Na$_{2}$TlBiI$_{4}$Br$_{2}$ (#1) | PBEsol | incompressibility: 14 GPa
LaYB8 (P42/mnm) | r2SCAN | incompressibility: 177 GPa
Ca$_{2}$LaNbO$_{6}$ (#146) | r2SCAN | incompressibility: 122 GPa
Sc$_{2}$Te$_{3}$ (#15) | r²SCAN+rVV10 | average partial charge on scandium by Bader partitioning: 1.69 e | average partial charge on tellurium by Bader partitioning: -1.12 e
TlNbOBr$_{4}$ (#5) | r²SCAN+rVV10 | layer exfoliation energy: 15.3 meV/Å^2 | exfoliation energy: 66 meV/atom | single-layer ionization energy (IE): 6.92 eV
CdZnGe2As4 (I-4), electrons | HSE06 with spin–orbit coupling | maximum S²σ/τ at 300 K for abs(S) ≥ 100 μV/K: 0.84 ×10¹⁰ W/(m K² s) | maximum S²σ/τ at 600 K for abs(S) ≥ 100 μV/K: 2.4 ×10¹⁰ W/(m K² s)
KBe$_{2}$P$_{3}$O$_{10}$ (#15) | r2SCAN | volume per atom: 13 Å³ per atom
LiVCl$_{2}$F$_{4}$ (#139) | HSE06 | theoretical smallest direct gap: 2.29 eV | theoretical SOC-corrected band gap: 2.29 eV
monolayer phosphorene on Pd(111) | r²SCAN+rVV10 | work of separation without relaxation: 2.841 J/m² | equilibrium interlayer distance d$_{eq}$: 1.961 Å | contact work function: 5.353 eV | vacuum level shift on adding the 2D layer: -0.774 eV
Nb$_{4}$FeGa (#124) | r2SCAN | elastic stiffness constant C$_{11}$: 281 GPa | elastic stiffness constant C$_{12}$: 118 GPa | elastic stiffness constant C$_{13}$: 115 GPa | elastic stiffness constant C$_{33}$: 306 GPa | elastic stiffness constant C$_{44}$: 105 GPa | elastic stiffness constant C$_{66}$: 88.4 GPa
LiInNb$_{3}$Cl$_{9}$ (#2), (01$\bar{1}$) face, terminated by Cl over Cl, Cl and Li | r2SCAN | surface energy σ: 0.1 J/m²
BaSrAuO3 (C2/m) | r2SCAN | compressional wave velocity: 4.37 km s⁻¹ | S-wave velocity V$_{S}$: 2.32 km s⁻¹ | average elastic wave velocity v$_{m}$: 2.59 km s⁻¹ | Debye characteristic temperature: 299 K | theoretical minimum κ$_{L}$: 0.75 W/(m K)
Cs7Fe4S8 (Cc) | r²SCAN+rVV10 | E_above_hull: 4 meV/atom | atomization energy per atom: 3.77 eV per atom | ρ$_{calc}$: 3.97 g/cm3
Ba$_{4}$Y$_{2}$Cu$_{5}$PdO$_{14}$ (#69) | r²SCAN+U | density of states at the Fermi level: 0.18 per eV per atom
BaMg2Ag4Zn (R-3m) | r2SCAN | wavelength at the reflectance minimum: 550 nm | reflectance at the dip: 63 %
Sc$_{4}$Se$_{5}$S (#12), absolute temperature 300 K | r2SCAN | frequency below which phonons contribute 50% of κ$_{L}$ in 100 nm grains: 61 1/cm | frequency below which phonons contribute 90% of κ$_{L}$ in 100 nm grains: 167 1/cm
AgBe2AlTe4 (I-42m) | HSE06 | theoretical smallest direct gap: 2.70 eV | theoretical SOC-corrected band gap: 2.16 eV | ρ$_{calc}$: 5.22 g/cm3 | decomposition energy (negative if stable): 49 meV/atom
Ga$_{2}$Si$_{2}$P$_{3}$Br$_{3}$, ultrathin sheet | r2SCAN (remark: doubtful) | VBM depth below vacuum: 6.2 eV
BaSrTi$_{2}$N$_{4}$ (#99) | r2SCAN | elastic stiffness constant C$_{11}$: 196 GPa | elastic stiffness constant C$_{12}$: 148 GPa | elastic stiffness constant C$_{13}$: 70.0 GPa | elastic stiffness constant C$_{33}$: 145 GPa | elastic stiffness constant C$_{44}$: 44.9 GPa | elastic stiffness constant C$_{66}$: 131 GPa
W2Zr2S7Se (P3m1) | rVV10 | heat of formation: -1.1 eV per atom
SrAu2Ge2 (P4/nmm), (110) surface, 8.9 Å film | r2SCAN | vacuum work function: 3.9 eV
tapiolite-(Mn) (MnTa$_{2}$O$_{6}$), absolute temperature 600 K | r²SCAN+U | a-axis lattice thermal conductivity of a single 100 nm grain: 3.0 W/(m K) | lattice contribution to the thermal conductivity along b within one grain of size 100 nm: 3.0 W/(m K) | c-axis κ$_{ph}$ within one 100 nm crystallite: 2.7 W/(m K)
Ba$_{2}$ScGaS$_{5}$ (#36) | r²SCAN+rVV10 | average Bader volume of Ba: 25.5 Å³ | average Bader volume of Sc: 10.4 Å³ | average Bader volume of Ga: 12.7 Å³ | average Bader volume of S: 29.9 Å³
BaSr$_{2}$GaO (#123) | SevenNet-0 (machine-learned potential) | C$_{44}$: 20.68 GPa | Poisson's ratio from the Hill-averaged bulk and shear moduli: 0.278 | longitudinal wave velocity of the polycrystalline aggregate: 3.951 km s⁻¹ | v$_{t}$ (polycrystal): 2.191 km s⁻¹ | elastic Debye temperature θ$_{D}$: 235.9 K
CsMgSbBr$_{6}$ (#149) | r2SCAN | volume per atom: 40 Å³ per atom
Sr$_{4}$CaO$_{5}$ (#87), La dopant on a Ca site (La$_\text{Ca}$), growth conditions giving the lowest defect formation energy | r²SCAN with HSE06 band edges (remark: further charges may be stable) | ΔE$_{f}$(q = +1) with the Fermi energy at the VBM: -4.16 eV | ΔE$_{f}$(q = 0) with the Fermi energy at the VBM: 0.71 eV
TiPd$_{6}$Al (#123) | r2SCAN | ε$_{2}$^inter(0.5 eV): 26 | ε$_{2}$^inter(0.75 eV): 28 | ε$_{2}$^inter(1 eV): 40 | ε$_{2}$^inter(1.25 eV): 42 | ε$_{2}$^inter(1.5 eV): 42 | ε$_{2}$^inter(2 eV): 46
AcInF6 (Fm-3m) | r2SCAN | average Bader volume of In: 11.2 Å³ | average Bader volume of Ac: 23.5 Å³ | average Bader volume of F: 18.1 Å³
Bi2GeO5 (Cmc21) | HSE06 | heat of formation: -1.4 eV per atom
InB4P5 (Imm2), Al substituting for In, 1 in 5 | r2SCAN | electronic density of states near the Fermi level (within about 0.4 eV): 0.038 states/eV per atom
Ba$_{3}$P$_{4}$O$_{13}$ (#1) | r²SCAN shifted to the HSE06 gap | long-wavelength refractive index: 1.63 | high-frequency dielectric constant: 2.65 | RI at 589 nm: 1.64 | optical birefringence (λ → ∞): 0.011 | birefringence at 589 nm: 0.011 | Abbe number: 76
KPbCr$_{2}$F$_{9}$ (#62) | r²SCAN+U | volume per atom: 14 Å³ per atom; vs experimental value: volume 14.23 Å³/atom (293 K, diffraction)